First-principles data

wurtzite ZnTe (P63mc), at 300 K / r2SCAN+rVV10 / third-order anharmonic force in classically sampled thermal configurations as a percent of the harmonic force: 22 / percent of heat-carrying phonon scattering due to four-phonon processes: 22 / percent of lattice heat conduction due to interband phonon tunneling: 0.00
PdCrO2 (R-3m) / DFT-HSE06 / m_spin(Cr): 2.42 μ_B; vs experimental value: ordered moment = 2.2 μB (delafossite, single crystal, for Cr, 2 K, single-crystal neutron diffraction)
ZnAl4As4Se (R3m) / MS2 / computed band gap: 1.83 eV
wurtzite BeSe, n-type conduction / r2SCAN + spin-orbit coupling / absolute Seebeck coefficient S(T = 600 K) at doping level N = 1e+18 cm⁻³: -678 uV/K / absolute Seebeck coefficient S(T = 600 K) at doping level N = 1e+19 cm⁻³: -482 uV/K / absolute Seebeck coefficient S(T = 600 K) at doping level N = 1e+20 cm⁻³: -300 uV/K / absolute Seebeck coefficient S(T = 600 K) at doping level N = 1e+21 cm⁻³: -143 uV/K
ternary skutterudite Ge3Ir2S3, missing Ge atom, 18f (0.02, 0.18, 0.34) / r2SCAN with HSE06 band edges / unpaired-electron count n_unp at a net charge of 0: 0.00 / unpaired-electron count n_unp at a net charge of -1: 1 / unpaired-electron count n_unp at a net charge of -3: 1
Sc2V2SiGe (I4mm) / DFT-PBEsol / formation energy: -0.64 eV per atom
Cu2MnSiS4 (I-42m) / r2SCAN and PBEsol+U (remark: signs depend on the cell's orientation) / piezoelectric coefficient d14: -3.1 pC/N / piezoelectric coefficient d36: -5.1 pC/N
YNi2As2 (P4/nmm) / DFT-r2SCAN / yttrium 4d density of states at the Fermi energy per eV per yttrium atom: 0.31 / nickel 3d density of states at the Fermi energy per eV per nickel atom: 0.41 / arsenic 4s density of states at the Fermi energy per eV per arsenic atom: 0.021 / arsenic 4p density of states at the Fermi energy per eV per arsenic atom: 0.21